DFT results

[r2SCAN+rVV10] rhombohedral RbIn₂AcCl₆ [R3]: volume = 33 Å³/atom
[r2SCAN+rVV10] rhombohedral BaSb₂Te₄ [R-3m]: volume = 36 Å³/atom
[r2SCAN-L] B11 TiAu, -1.6% uniaxial strain parallel to [001]: volume = 17 Å³/atom; vs experimental value: unstrained TiAu (Pm-3m): volume = 17.23 Å³/atom (diffraction)
[r2SCAN] orthorhombic BiP₅O₁₄ [Pnma]: volume = 13 Å³/atom
[PBEsol] orthorhombic PdCuZn₂ [Pmmn]: volume = 13 Å³/atom
[PBEsol] monoclinic Ru₃Pt₂Ag [Cm], biaxial ε_∥ = +1%, (001) plane: volume = 15 Å³/atom
[r2SCAN+U] monoclinic SrMo₃O₆(PO₄)₂ [P2₁/m]: volume = 13 Å³/atom; vs experimental value: volume = 13.07 Å³/atom (diffraction)
[r2SCAN] monoclinic Mg₃RhBi [Pm]: volume = 21 Å³/atom
[HISS] cubic zirconium dodecaboride [Fm-3m]: volume = 8 Å³/atom; vs experimental value: volume = 7.81 Å³/atom (140 K, diffraction)
[HSE06+D3] cyclohexaselenium (selenium), at 3 gigapascals: volume = 24 Å³/atom; vs experimental value: Se (R-3) at ambient pressure: volume = 27.51 Å³/atom (diffraction)
[r2SCAN] tetragonal Ba₂MgCu₃Sn₄ [P-4m2]: volume = 25 Å³/atom
[r2SCAN] cubic Pt₃Si₇ [Im-3m]: volume = 16 Å³/atom